Within PBEsol+DMFT, Ba2IrNiCd4 (Amm2) is found to have an electronic heat capacity coefficient γ of 11.856 mJ/(mol K²).

Pt10NiPd (Cm) was studied in PBEsol+DMFT, where its electronic heat capacity coefficient γ equals 62.16 mJ/(mol K²).

Mg2Sc2Ti (I4/mmm) (strained +2.25% in shear between [001] and [110]) was studied in PBEsol+DMFT, where its electronic heat capacity coefficient γ equals 11.080 mJ/(mol K²).

Within PBEsol+DMFT, VS2 (R-3m) is found to have an electronic heat capacity coefficient γ of 7.386 mJ/(mol K²).

Ni7Cu2 (C2/m) was studied in PBEsol+DMFT, where its electronic heat capacity coefficient γ equals 137.97 mJ/(mol K²).

Mo2Ru (I4/mmm) was studied in PBEsol+DMFT, where its electronic heat capacity coefficient γ equals 10.596 mJ/(mol K²).

VW3 (Immm) was studied in PBEsol+DMFT, where its electronic heat capacity coefficient γ equals 4.096 mJ/(mol K²).

Within PBEsol+DMFT, V3ZrS3Se5 (Cm) (fixed Hf3ZrS3Se5 cell) is found to have an electronic heat capacity coefficient γ of 106.75 mJ/(mol K²).

Within PBEsol+DMFT, AlB2-type VB2 (P6/mmm) is found to have an electronic heat capacity coefficient γ of 3.546 mJ/(mol K²). When it is measured, the Sommerfeld coefficient is 3.99 mJ/(mol K²) (from the heat capacity, on a strongly textured, nearly single-crystalline sample).

Within PBEsol+DMFT, Co5Ni2 (I4/mmm) (under 2 GPa) is found to have an electronic heat capacity coefficient γ of 94.36 mJ/(mol K²).

Within PBEsol+DMFT, V2FeCo3 (C2) is found to have an electronic heat capacity coefficient γ of 46.998 mJ/(mol K²).

W2Cr4GeSi (P4/mmm) was studied in PBEsol+DMFT, where its electronic heat capacity coefficient γ equals 37.760 mJ/(mol K²).

Within PBEsol+DMFT, NbCo8 (Immm) is found to have an electronic heat capacity coefficient γ of 103.41 mJ/(mol K²).

YNiZn4 (P-6m2) was studied in PBEsol+DMFT, where its electronic heat capacity coefficient γ equals 8.184 mJ/(mol K²).

RuZn7 (Fm-3m) was studied in PBEsol+DMFT, where its electronic heat capacity coefficient γ equals 9.168 mJ/(mol K²).

La2Ni3Ge (R-3m) was studied in PBEsol+DMFT, where its electronic heat capacity coefficient γ equals 13.980 mJ/(mol K²).

Within PBEsol+DMFT, Ag2CdVTe4 (I-42m) (under uniaxial strain of -1.5% in the [001] direction, other dimensions fixed) is found to have an electronic heat capacity coefficient γ of 31.376 mJ/(mol K²).

Within PBEsol+DMFT, PtNi2In4 (R-3m) (-1.5% uniaxial strain parallel to [0001]) is found to have an electronic heat capacity coefficient γ of 10.885 mJ/(mol K²).

Within PBEsol+DMFT, LaCoSi (P4/nmm) is found to have an electronic heat capacity coefficient γ of 9.171 mJ/(mol K²).

TaTi2Se6 (C2/m) (-3.6% biaxial strain parallel to (001)) was studied in PBEsol+DMFT, where its electronic heat capacity coefficient γ equals 10.998 mJ/(mol K²).

Within PBEsol+DMFT, ScTiSnN (P63mc) is found to have an electronic heat capacity coefficient γ of 4.748 mJ/(mol K²).

Within PBEsol+DMFT, TiAl3-type Pd3In (I4/mmm) is found to have an electronic heat capacity coefficient γ of 2.904 mJ/(mol K²).

A 2D slab of PtSnV2Se8 (C2/m) (thickness 1 layer) was studied in PBEsol+DMFT, where its electronic heat capacity coefficient γ equals 54.10 mJ/(mol K²).

Within PBEsol+DMFT, Sc2CrNi9 (P4/mmm) (+0.5% uniaxial strain parallel to [001]) is found to have an electronic heat capacity coefficient γ of 52.16 mJ/(mol K²).